Calculated properties

Q: What does DFT (r2SCAN) give for the Si(001)–V3Pt interface?
A: The interfacial energy is 0.89 J m-2.

Q: What does Meep, on r2SCAN with the gap of VASP's G₀W₀@r2SCAN give for ZnCr2O4 (Fd-3m) (gap: G0W0, wavelength: 193, period: 100, width: 30, height: 150)?
A: The wire-grid polarizer extinction ratio at 193 nm is 18.8 dB and the pass-axis transmittance of the wire grid at 193 nm is 20 %.

Q: What does hybrid DFT (HSE06) give for cubic SrZn5 (F-43m)?
A: The volume is 19.8 A^3/atom.
Measurements on SrZn5 (Pnma) find a volume of 19.59 Å³/atom (diffraction).

Task: estimate the r2SCAN+rVV10 result for triclinic C8H4F4N2O (P-1).
Answer: E_form -0.56 eV/atom

Task: estimate the DFT (r2SCAN) result for tetragonal CoPt2Zn (I4/mmm).
Answer: max. atomic moment 2.13 Bohr magnetons, μ_0M_s 0.49 T, magnitude of the spin polarisation of the Fermi-level density of states 30 % and ferromagnetic stabilization energy relative to the lowest competing magnetic order 30 meV per magnetic atom

Task: estimate the DFT (r2SCAN) result for tetragonal DyLuCu2O2Se2 (P4mm) (remark: 4f levels left out).
Answer: energy above the hull (EAH) 25 meV atom⁻¹ and ρ 8.48 g cm⁻³

Task: estimate the r2SCAN+rVV10 result for tetragonal In3Te (P4/mmm).
Answer: CIELAB lightness L* 87, colour parameter a* 1, colour coordinate b* 1 and colour coordinate C* (CIELAB) 1

Q: What does r2SCAN with HSE06 band edges give for the c-BN(110)–IrGa interface (remark: this method failed its lab check)?
A: The Schottky barrier Φn is 2.53 eV and the Schottky barrier Φp is 3.25 eV.

Q: What does r2SCAN+rVV10 give for a (103)-oriented tetragonal SrIr2As2 surface (I4/mmm)?
A: The WF is 3.97 eV.

Q: What does DFT (r2SCAN) give for BaRhOF4 (Pbcm)?
A: The n(F 2p) per atom summed over filled states is 5.7 and the normalized first moment of the occupied F 2p projected density of states about EF is -3.91 eV.

Task: estimate the DFT (r2SCAN) result for orthorhombic YBO2Se (Cmc2_1) (remark: signs depend on the cell's orientation).
Answer: r51 Pockels coefficient -0.70 pm/V, r13 Pockels coefficient -0.58 pm/V, r42 Pockels coefficient -0.44 pm/V, r33 Pockels coefficient 0.27 pm/V and r23 Pockels coefficient -0.06 pm/V

Q: What does DFT (r2SCAN) give for Cr3Mn (P4/mmm)?
A: The average spin moment per Mn atom including induced moments is 3.61 Bohr magnetons.

Q: What does DFT-PBE give for IrAs3 (Im-3)?
A: The second-order elastic constant C33 is 252 GPa, the second-order elastic constant C44 is 80.0 GPa and the second-order elastic constant C66 is 80.0 GPa.

Q: What does DFT (r2SCAN) give for monoclinic Rb3NdTm2O6 (C2/m) (remark: 4f levels left out)?
A: The computed minimum vertical gap between the valence and conduction bands is 4.05 eV.

Task: estimate the r2SCAN with HSE06 band edges result for a tantalum interstitial defect in beta-trisilicon tetranitride (P6_3/m).
Answer: (4+/3+) thermodynamic transition level below the conduction band edge 5.76 eV, (3+/2+) thermodynamic transition level above the valence band edge 0.71 eV, (3+/2+) thermodynamic transition level below the conduction band edge 5.06 eV, (2+/+) thermodynamic transition level above the valence band edge 3.12 eV and (2+/+) thermodynamic transition level below the conduction band edge 2.64 eV

Q: What does hybrid DFT (HSE06) give for substitutional carbon on the silicon site neighboring a hydrogen interstitial defect in zinc-blende Si0.5Ge0.5 (modeled as an ordered alloy) (remark: C_Si–H_i(+1) can rearrange into a lower defect; C_Si–H_i can rearrange into a lower defect; shallow levels aren't counted)?
A: The most positive stable charge state is 1 e.